How well do first-principles methods describe pyrochlore Lu2Sn2O7?

Lattice constant a
- lab: 10.294 Å (pyrochlore)
- lab: 10.3 Å (single crystal, single-crystal X-ray diffraction)
- lab: 10.292 Å (experimental value quoted from Denisova et al.)
- calculated, DFT (PBEsol): 10.29 Å
- calculated, DFT (r2SCAN): 10.3 Å

Heat capacity at 300 K
- lab: 212.4 J/(mol K) (heat capacity, powder, 298.15 K, adiabatic calorimetry)
- calculated, DFT (r2SCAN): 217.8 J/(K mol Lu2Sn2O7)
- calculated, r2SCAN, quasi-harmonic to first order, at constant pressure, with the electrons' part, if any: 217.8 J/(K mol Lu2Sn2O7)

Thermal expansion at 300 K
- lab: 8.97 10⁻⁶/K (powder, 298 to 1273 K, high-temperature X-ray diffraction)
- calculated, DFT (r2SCAN): 9.2 10⁻⁶/K
- calculated, r2SCAN, quasi-harmonic to first order: 9.2 10⁻⁶/K